NiAs-type manganese monoxide (space group P6₃/mmc, #194)
functional: r2SCAN+rVV10
shear modulus: 45 GPa
Young's modulus E: 125 GPa
experiment: MnO (cubic, Fm-3m): shear modulus = 66 GPa (293 K, polycrystal average from single-crystal data), Young's modulus = 173 GPa (293 K, polycrystal average from single-crystal data)

MoP2 (space group C2/m)
functional: r²SCAN
shear modulus: 125 GPa
Young's modulus E: 307 GPa
Poisson ratio (ν): 0.22
crystallographic density Dx: 5.97 g/cc
bulk modulus (K): 184 GPa
elastic anisotropy index Aᵁ: 0.34
experiment: MoP2 (Cmc21): bulk modulus = 238 GPa (equation-of-state fit to compression data)